compound; space group; case; method; remark; result; observed
Ag3ClF4; Cc; -; r2SCAN meta-GGA; -; "valence band effective density of states Nv at 300 K 1.4e+20 cm^-3; VB1–VB2 splitting in the spin channel of the VBM 0.00 eV; separation of the valence-band edges of the two spin channels 0.05 eV"; -
YCu2B2C; I4/mmm; -; r2SCAN meta-GGA; -; "principal component of the electric field gradient at the boron site -1.78 ×10²¹ V/m²; ηQ(B) 0.00; magnitude of the B quadrupole coupling constant 1.74 MHz; position of the highest-frequency peak in the boron NQR spectrum 0.872 MHz; principal component of the electric field gradient at the carbon site -3.38 ×10²¹ V/m²; ηQ(C) 0.00"; -
SrPt2In2; I4/mmm; -; r2SCAN meta-GGA; -; "principal component of the electric field gradient at the strontium site 6.91 ×10²¹ V/m²; ηQ(Sr) 0.00; magnitude of the Sr quadrupole coupling constant 51.0 MHz; position of the highest-frequency peak in the strontium NQR spectrum 8.49 MHz"; -
AsP; P2_1/m; sheet, 1 layer; MS1; doubtful: it includes the strain energy of another functional's geometry; E_form 0.03 eV per atom; -
C16H14N4O6; P2_1/c; Va_C center, site 4e at 0.31 0.65 0.2, in equilibrium with the phases into which the crystal would decompose; r2SCAN+rVV10 with HSE06 band edges; further charges may be stable; energy of defect formation with the Fermi level at the gap centre 0.61 eV; -
nitrosonium hexafluoroarsenate; R3; -; r2SCAN+rVV10; -; E_form -1.80 eV per atom; -
Fr3HCl2; P-3m1; -; DFT (PBEsol); -; "softest optical mode frequency at q = 0 (negative if unstable) 27.60 1/cm; average high-frequency dielectric constant 2.862; long-wavelength index of refraction (isotropic average) 1.692; optical birefringence (extraordinary minus ordinary) 0.000"; -
SrBeSbH; P3m1; -; r2SCAN meta-GGA; -; reciprocal of the direction-averaged inverse hole effective mass 0.419 mₑ; -
thallium triiodide; P-3c1; -; r2SCAN+rVV10; -; magnetic moment per atom 0.00 μB/atom; -
BaAlZn2Ga2; P-3m1; -; r2SCAN meta-GGA; -; calculated bandgap 0.00 eV; -
BaCu2GeSe4; P3121; Sb on Ge's site; r2SCAN+rVV10 with HSE06 band edges; -; "ZPL for capture of a valence-band hole (initial charge state 0) 0.87 eV; relaxation energy E_rel (hole capture, initial charge 0) 0.20 eV; ⟨ħω⟩ (h⁺ capture, initial q = 0) 19 meV; lower-bound Huang-Rhys factor for capture of a hole by the defect with charge 0 10.4; classical energy barrier for hole capture by multiphonon emission at charge 0 0.57 eV; luminescence peak if a centre of charge 0 captures a hole radiatively 0.67 eV"; -
NbWGe2Si2; C2/m; +1.6% biaxial strain in the (001) plane, other dimensions held; PET-MAD-S 1.6 (machine-learned potential); -; "energy difference ΔE with respect to the unstrained lattice 9.614 meV per atom; average in-plane stress (tensile positive) 6.312 GPa"; -
Ba3In2O6; I4/mmm; +1% biaxial strain in the (110) plane; BEEF-vdW; -; volume 18.4 Å³/atom; unstrained Ba3In2O6 (I4/mmm): volume = 17.33 Å³/atom (diffraction)
DyCuPb; P6_3mc; -; HSE06 hybrid DFT; -; "equilibrium electron-hole pair density of the undoped crystal at 300 K 4.4e+20 cm^-3; equilibrium electron-hole pair density of the undoped crystal at 600 K 4.6e+20 cm^-3; equilibrium electron-hole pair density of the undoped crystal at 900 K 4.9e+20 cm^-3"; -
Tl2Zr(AsO4)2; P-3; -; r2SCAN meta-GGA; -; "As–O nearest-neighbor distance 1.67 angstrom; Zr–O nearest-neighbor distance 2.09 angstrom; Tl–O nearest-neighbor distance 2.70 angstrom"; -
strontium gallate; P2_1/c; Va_Ga center, site 4e at 0.3 0.59 0.89; r2SCAN with HSE06 band edges; -; number of unpaired electrons in the -3 charge state 0.00; -
C2H9MnNO7P2; Cc; -; r2SCAN+U+rVV10; -; "N 2p orbital occupancy per atom 3.3; centroid of the occupied N 2p PDOS (E_VBM = 0) -8.04 eV; H 1s orbital occupancy per atom 0.5; centroid of the occupied H 1s PDOS (E_VBM = 0) -6.94 eV; Mn 3d orbital occupancy per atom 5.1; centroid of the occupied Mn 3d PDOS (E_VBM = 0) -1.75 eV"; -
melt-quenched amorphous Ga0.43Ge0.3Zn0.27Ox; -; -; r2SCAN+rVV10; a learned potential made the glass; ρ 5.04 g cm⁻³; -
CrSBr(001)/PbTe(100) interface; -; -; r2SCAN+rVV10; -; "work of separation W_sep 0.263 J m⁻²; d_min (film–substrate) 3.51 angstrom; interface dipole 0.303 eV"; -
baddeleyite (zirconia); -; Si_Zr-Y_Zr associate; HSE06 hybrid DFT; the host may rearrange around Si_Zr–Y_Zr(+1); pairing energy for (Si_Zr–Y_Zr)^{•} formed from Si_Zr^{•} + Y_Zr^{×} (isolated defects minus complex) 0.59 eV; -
Rb3InP2; Ibam; on the lattice of K3InP2; sX-LDA; -; calculated Eg^dir 1.036 eV; -
TaNiIr; C2/m; -; r2SCAN meta-GGA; -; "perceptual lightness L* 77; color coordinate a* 1; CIE 1976 b* coordinate -1; chroma in the CIE L*a*b* colour space 1"; -
La2Cu15Al2; R-3m; -; PBEsol with the coupling to phonons; -; electronic heat capacity coefficient γel 41.95 mJ/(mol K²); -
Th2In; I4/mcm; (112) surface; r2SCAN+rVV10; -; surface energy σ 1.34 J m⁻²; -
VCr3B2; Fmm2; -; DFT-LDA; -; D(E) averaged from about 0.2 eV below to about 0.2 eV above EF 0.819 states/eV per atom; -
TlH2Br3; C2/c; -; r2SCAN+rVV10; -; centroid of the occupied Br 4p PDOS (E_VBM = 0) -1.50 eV; -
C20H18Cr; P21/c; -; r2SCAN+rVV10; -; calculated minimum direct band gap 1.15 eV; -
Cu2HgIn2S5; Cm; -; r2SCAN + SOC; The undoped crystal's own electrons and holes change the coefficient by 10 μV/K or more up to 10¹⁹ per cm³ at 300 K, up to 10²⁰ at 600 K and up to 10²⁰ at 900 K, and the second set's often at heavier doping and lower temperature too. Those values, of which some even have their sign reversed, hang on the gap, and on giving electrons and holes the same relaxation time. r2SCAN can close a real gap; "Seebeck coeff. (intrinsic, 3rd most conductive direction, 300 K) -117 uV/K; Seebeck coeff. (intrinsic, 3rd most conductive direction, 600 K) -127 uV/K; Seebeck coeff. (intrinsic, 3rd most conductive direction, 900 K) -126 uV/K"; -
RbKPbF6; P-31c; -; r2SCAN meta-GGA; -; "in-plane (ab) electron effective mass 1.3 mₑ; electron m* (∥ c) 1.4 mₑ"; -
SrGe2P2; P42mc; Se on P's site; r2SCAN with HSE06 band edges; -; "donor level (1+/0) above Ev 1.11 eV; donor ionization energy (1+/0) 0.01 eV"; -
C12H14CdN4O7S; Cc; -; r2SCAN+rVV10; -; "Cd 4d orbital occupancy per atom 10; centroid of the occupied Cd 4d PDOS (E_VBM = 0) -6.61 eV; C 2p orbital occupancy per atom 2.8; centroid of the occupied C 2p PDOS (E_VBM = 0) -4.66 eV; O 2p orbital occupancy per atom 4.6; centroid of the occupied O 2p PDOS (E_VBM = 0) -3.44 eV"; -
PtGe2(101)/cubic C(111) contact; -; -; r2SCAN+rVV10 with HSE06 band edges; this method failed a lab check: a barrier's change between two metals on one substrate; "Schottky barrier Φn 4.31 eV; Schottky barrier Φp 0.993 eV"; -